Calculated properties

AlSr in No. 194 / LDA (remark: doubtful: it includes the strain energy of another functional's geometry) / enthalpy of formation: -0.18 eV per atom
C16H12CdN6O4 in No. 15 / HSE06 / computed minimum direct band gap: 3.14 eV / computed electronic band gap E_g with SOC included: 3.14 eV
Sn2Ac2O7 in No. 227 / HSE06 / computed E_gap: 3.91 eV
Al2Ca2Se5 in No. 164 / r2SCAN+rVV10 / computed minimum direct band gap: 1.34 eV
CrYOTe2 in No. 12, at 300 K / r2SCAN / median MFP of heat-carrying phonons: 19 nm / thermal-conductivity-weighted median phonon group velocity: 2.0 km s⁻¹ / median relaxation time τ of the heat carriers: 10 ps
chromium aluminum carbide (Cr2AlC) in No. 160 / HSE06 / electronic density of states near the Fermi level (within about 0.2 eV): 0.320 states/eV per atom / mean Fermi speed: 4.107 10⁵ m/s / G_VRH: 160.2 GPa / E_Hill: 385.9 GPa / elastic modulus C11: 437.8 GPa / elastic modulus C12: 110.2 GPa [measured: Cr2AlC (211 MAX phase, P63/mmc): shear modulus 116 GPa; Cr2AlC (P63/mmc): Young's modulus 285 GPa (ceramic)]
InHfAu2 in No. 123 / r2SCAN / cell volume per atom: 19.6 Å3/atom [measured: InHfAu2 (Fm-3m): volume 17.28 Å³/atom (diffraction)]
CrK2As2 in No. 72 / r2SCAN+rVV10 / net magnetization: 0.40 μB/atom